r2SCAN+rVV10 predicts that HgCaNa2Sb2 in Pmc21, No. 26 has a bulk modulus of 35 GPa.
PBEsol predicts that Zn3Hg3Mg2S8 in P3m1, No. 156 has a bulk modulus of 64 GPa.
r2SCAN+rVV10 predicts that NiTl2As4Se8 in P-1, No. 2 has a bulk modulus of 24 GPa.
r2SCAN gives Sn3Ti10Sb3 in P-62m, No. 189 a bulk modulus of 115 GPa.
r2SCAN predicts that MnNbTi3 in C2/m, No. 12 has a bulk modulus of 145 GPa.
SevenNet-0 (machine-learned potential) gives RhRu9 in P-6m2, No. 187 a bulk modulus of 283 GPa.
r2SCAN predicts that Ti2Ag5C in P-3m1 has a bulk modulus of 111 GPa.
r2SCAN gives Pd13Se2 in P-1, No. 2 a bulk modulus of 139 GPa.
r2SCAN predicts that Ca2Ni3CuSi4 in P-4m2 has a bulk modulus of 117 GPa.
r2SCAN predicts that Al3Hf2C4 in P63/mmc, No. 194 has a bulk modulus of 207 GPa.
r2SCAN gives Ga2BeO4 in Pnma, No. 62 a bulk modulus of 198 GPa.
PBEsol predicts that Ga4MgO7 in C2/c, No. 15 has a bulk modulus of 119 GPa.
r2SCAN gives Sc4CTe2S in P2/m, No. 10 a bulk modulus of 91 GPa.
r2SCAN gives PdMn2Sc3Ge3 in Amm2, No. 38 a bulk modulus of 103 GPa.
r2SCAN+U gives Bi2FeF8 in C2/m a bulk modulus of 67 GPa.
r2SCAN gives Ni2Mg3CaH8 in P-1, No. 2 a bulk modulus of 50 GPa.
r2SCAN predicts that Al2SrSi2 in P63/mmc, No. 194 has a bulk modulus of 63 GPa. Measurements on Al2SrSi2 (alpha, trigonal CaAl2Si2-type, P-3m1) find a bulk modulus of 64 GPa (powder, 300 K, high-pressure synchrotron XRPD).
r2SCAN+rVV10 gives Hg2CdSe2S in Cmc21 a bulk modulus of 56 GPa.
r2SCAN gives Mn4RhPd3 in Pmmm a bulk modulus of 147 GPa.
r2SCAN gives SnRhMg in P-62m, No. 189 a bulk modulus of 106 GPa.
r2SCAN gives Mo3HfCs2O12 in C2/c, No. 15 a bulk modulus of 25 GPa.
r2SCAN+rVV10 gives AuZnCuSiTe4 in I-4, No. 82 a bulk modulus of 59 GPa.
r2SCAN+U predicts that perovskite potassium vanadium trifluoride has a bulk modulus of 75 GPa.
r2SCAN predicts that CaNb3O6 in Immm has a bulk modulus of 184 GPa.